DFT results

compound	symmetry	case	method	volume [Å³ per atom]	lab value
ordered Ba0.05Ca0.95	P4/mmm	-	r2SCAN	44.1	-
BaAu2SnSe4	I222	-	r2SCAN+rVV10	28.8	-
AuScGeO5	Cm	-	r2SCAN	13.2	-
Y3CuSiS7	P6_3	-	r2SCAN	20.1	-
As2Te2Se	R-3m	-	r2SCAN+rVV10	26.7	-
Zr3.75Mn1.25Si3	P6_3/mcm	substitutionally disordered alloy	r2SCAN	18.2	-
K4CoMo4O15	P-1	-	r2SCAN+U	15.6	K4CoMo4O15 (P-3): volume 15.53 Å³/atom (298 K, diffraction)
Ca2AgInSe4	I-42m	-	r2SCAN	31.7	-
BaSbO2Cl	Cmcm	-	r2SCAN	21.1	volume 20.63 Å³/atom (diffraction)
Zr0.75Sc0.25B12	Fm-3m	random alloy	r2SCAN	7.8	-
Sr2Ir2InSn3	Cm	-	r2SCAN	24.3	-
chalcopyrite zinc silicon phosphide	-	biaxial ε∥ = +1.5%, (001) plane	MACE-MPA-0+D3(BJ) (machine-learned potential)	19.2	-
Y3OsO7	C222_1	-	r2SCAN	13.0	-
FePt2Zn	P4/mmm	+1.2% biaxial strain in the (001) plane	MACE-MPA-0 (machine-learned potential)	14.5	-
Si3As4	P-43m	-	r2SCAN+rVV10	21.4	-
WCu2	P6/mmm	-	BEEF-vdW	13.4	-